| Crystal | Space group | Theory | Result | experiment |
|---|---|---|---|---|
| BaSrCa2Rh | P4/mmm, tetragonal | r2SCAN | modulus of the strontium nuclear quadrupole coupling e²Qq/h 6.34 MHz; frequency of the uppermost Sr NQR line 1.06 MHz; principal component of the electric field gradient at the calcium site -3.96 ×10²¹ V/m²; EFG asymmetry parameter η at the Ca site 0.07; modulus of the calcium nuclear quadrupole coupling e²Qq/h 3.91 MHz; frequency of the uppermost Ca NQR line 0.837 MHz | - |
| Cu2InF8 | I422, tetragonal | r2SCAN | modulus of the indium nuclear quadrupole coupling e²Qq/h 48.9 MHz; frequency of the uppermost In NQR line 8.15 MHz; principal component of the electric field gradient at the fluorine site 15.4 ×10²¹ V/m²; EFG asymmetry parameter η at the F site 0.37 | - |
| Na2TiO3 | C2/c, monoclinic | r2SCAN | modulus of the titanium nuclear quadrupole coupling e²Qq/h 17.9 MHz; frequency of the uppermost Ti NQR line 3.84 MHz | - |
| CsGd2Ag3Se5 | Cmcm | r²SCAN+rVV10 | modulus of the gadolinium nuclear quadrupole coupling e²Qq/h 144 MHz; frequency of the uppermost Gd NQR line 81.9 MHz | - |
| CaLa2Zn4Si4 | Immm, orthorhombic | r2SCAN | modulus of the lanthanum nuclear quadrupole coupling e²Qq/h 16.6 MHz; frequency of the uppermost La NQR line 3.18 MHz | - |
| MnRe2O8 | C2/m | r²SCAN+U+rVV10 | modulus of the rhenium nuclear quadrupole coupling e²Qq/h 517 MHz; frequency of the uppermost Re NQR line 140 MHz | - |
| Tl3MnSb2Se6 | C2/m, monoclinic | r²SCAN+rVV10 | modulus of the antimony nuclear quadrupole coupling e²Qq/h 2.40 MHz; frequency of the uppermost Sb NQR line 0.703 MHz | - |
| Hf6ON | R-3, rhombohedral | r2SCAN | modulus of the oxygen nuclear quadrupole coupling e²Qq/h 0.073 MHz; frequency of the uppermost O NQR line 0.022 MHz; principal component of the electric field gradient at the nitrogen site -0.28 ×10²¹ V/m²; EFG asymmetry parameter η at the N site 0.00; modulus of the nitrogen nuclear quadrupole coupling e²Qq/h 0.139 MHz; frequency of the uppermost N NQR line 0.104 MHz | - |
| hexagonal LaCl3 | P63/m | r²SCAN+rVV10 | modulus of the chlorine nuclear quadrupole coupling e²Qq/h 7.69 MHz; frequency of the uppermost Cl NQR line 4.01 MHz | quadrupole coupling 7.91 MHz (for Cl, for ³⁵Cl, at about 293 K, by solid-state NMR, on a powder) |
| K2TiW3O12 | R-3m, rhombohedral | r2SCAN | modulus of the titanium nuclear quadrupole coupling e²Qq/h 3.89 MHz; frequency of the uppermost Ti NQR line 0.834 MHz; principal component of the electric field gradient at the tungsten site -27.6 ×10²¹ V/m²; EFG asymmetry parameter η at the W site 0.34 | - |
| SrZnBi2 | Pnma, orthorhombic | r²SCAN+rVV10 | modulus of the zinc nuclear quadrupole coupling e²Qq/h 4.28 MHz; frequency of the uppermost Zn NQR line 1.27 MHz | - |
| GdPt2In | P6_3/mmc, hexagonal | r2SCAN | modulus of the indium nuclear quadrupole coupling e²Qq/h 296 MHz; frequency of the uppermost In NQR line 49.3 MHz | - |
| TaNb2Pd | P4mm, tetragonal | r2SCAN | modulus of the palladium nuclear quadrupole coupling e²Qq/h 102 MHz; frequency of the uppermost Pd NQR line 30.7 MHz | - |
| K2AuBi | Cmcm, orthorhombic | r²SCAN+rVV10 | modulus of the bismuth nuclear quadrupole coupling e²Qq/h 379 MHz; frequency of the uppermost Bi NQR line 62.8 MHz | - |
| KMoO(P2O7) | P21/c | r²SCAN+U | modulus of the molybdenum nuclear quadrupole coupling e²Qq/h 1.72 MHz; frequency of the uppermost Mo NQR line 0.476 MHz | - |
| Rb3ScCr2Se6 | C2/m | r²SCAN+rVV10 | modulus of the chromium nuclear quadrupole coupling e²Qq/h 0.567 MHz; frequency of the uppermost Cr NQR line 0.291 MHz | - |
| Sc4Pd2Cu | R-3m | r2SCAN | modulus of the copper nuclear quadrupole coupling e²Qq/h 1.18 MHz; frequency of the uppermost Cu NQR line 0.590 MHz | - |
| BaIn2Te2S2 | Cccm, orthorhombic | r²SCAN+rVV10 | modulus of the indium nuclear quadrupole coupling e²Qq/h 129 MHz; frequency of the uppermost In NQR line 21.4 MHz; principal component of the electric field gradient at the tellurium site -35.3 ×10²¹ V/m²; EFG asymmetry parameter η at the Te site 0.58; principal component of the electric field gradient at the sulfur site -9.50 ×10²¹ V/m²; EFG asymmetry parameter η at the S site 0.49 | - |
| CsNaOs2O8 | P-3m1, trigonal | r2SCAN | modulus of the sodium nuclear quadrupole coupling e²Qq/h 0.430 MHz; frequency of the uppermost Na NQR line 0.220 MHz | - |
| Sr6MgAl | I4/mmm, tetragonal | r2SCAN | modulus of the aluminum nuclear quadrupole coupling e²Qq/h 1.36 MHz; frequency of the uppermost Al NQR line 0.407 MHz | - |
| GdAuIn | P-62m, hexagonal | r2SCAN | modulus of the indium nuclear quadrupole coupling e²Qq/h 107 MHz; frequency of the uppermost In NQR line 17.8 MHz | - |
| Sc2Co3Rh | P6_3/mmc, hexagonal | r2SCAN | modulus of the cobalt nuclear quadrupole coupling e²Qq/h 10.9 MHz; frequency of the uppermost Co NQR line 2.32 MHz; principal component of the electric field gradient at the rhodium site -5.85 ×10²¹ V/m²; EFG asymmetry parameter η at the Rh site 0.00 | - |
| YCoCuGe2 | I-4m2 | r2SCAN | modulus of the germanium nuclear quadrupole coupling e²Qq/h 28.3 MHz; frequency of the uppermost Ge NQR line 4.68 MHz | - |
| LaBi2O4At | P4/mmm | r2SCAN | modulus of the bismuth nuclear quadrupole coupling e²Qq/h 163 MHz; frequency of the uppermost Bi NQR line 27.2 MHz; principal component of the electric field gradient at the oxygen site 7.96 ×10²¹ V/m²; EFG asymmetry parameter η at the O site 0.76; modulus of the oxygen nuclear quadrupole coupling e²Qq/h 4.92 MHz; frequency of the uppermost O NQR line 1.36 MHz | - |
| Au2PdAl | Fmmm, orthorhombic | r2SCAN | modulus of the aluminum nuclear quadrupole coupling e²Qq/h 6.20 MHz; frequency of the uppermost Al NQR line 1.76 MHz | - |
| CaNiRh2B | P4/mmm, tetragonal | r2SCAN | modulus of the nickel nuclear quadrupole coupling e²Qq/h 2.61 MHz; frequency of the uppermost Ni NQR line 1.31 MHz; principal component of the electric field gradient at the rhodium site -5.76 ×10²¹ V/m²; EFG asymmetry parameter η at the Rh site 0.62; principal component of the electric field gradient at the boron site 0.18 ×10²¹ V/m²; EFG asymmetry parameter η at the B site 0.00 | - |
| Sc10Sb3As3 | P-62m, hexagonal | r2SCAN | modulus of the arsenic nuclear quadrupole coupling e²Qq/h 31.1 MHz; frequency of the uppermost As NQR line 15.6 MHz | - |
| CsNaFe2Br8 | P-1, triclinic | r²SCAN+U+rVV10 | modulus of the sodium nuclear quadrupole coupling e²Qq/h 0.659 MHz; frequency of the uppermost Na NQR line 0.330 MHz; principal component of the electric field gradient at the iron site -1.53 ×10²¹ V/m²; EFG asymmetry parameter η at the Fe site 0.45 | - |
| RbCaTiF6 | Imma, orthorhombic | r²SCAN+U | modulus of the calcium nuclear quadrupole coupling e²Qq/h 4.80 MHz; frequency of the uppermost Ca NQR line 0.966 MHz; principal component of the electric field gradient at the titanium site -6.31 ×10²¹ V/m²; EFG asymmetry parameter η at the Ti site 0.76; modulus of the titanium nuclear quadrupole coupling e²Qq/h 37.7 MHz; frequency of the uppermost Ti NQR line 7.59 MHz | - |
| SrZn2SnGe | I4mm, tetragonal | r2SCAN | modulus of the zinc nuclear quadrupole coupling e²Qq/h 6.53 MHz; frequency of the uppermost Zn NQR line 1.96 MHz; principal component of the electric field gradient at the tin site 11.1 ×10²¹ V/m²; EFG asymmetry parameter η at the Sn site 0.00; principal component of the electric field gradient at the germanium site 7.02 ×10²¹ V/m²; EFG asymmetry parameter η at the Ge site 0.00 | - |
| Sr5Bi2Sb2 | Cmce, orthorhombic | r²SCAN+rVV10 | modulus of the antimony nuclear quadrupole coupling e²Qq/h 638 MHz; frequency of the uppermost Sb NQR line 191 MHz | - |
| LaMnAgGe2 | I-4m2, tetragonal | r2SCAN | modulus of the manganese nuclear quadrupole coupling e²Qq/h 16.6 MHz; frequency of the uppermost Mn NQR line 4.97 MHz; principal component of the electric field gradient at the silver site -0.39 ×10²¹ V/m²; EFG asymmetry parameter η at the Ag site 0.00; principal component of the electric field gradient at the germanium site 8.82 ×10²¹ V/m²; EFG asymmetry parameter η at the Ge site 0.71 | - |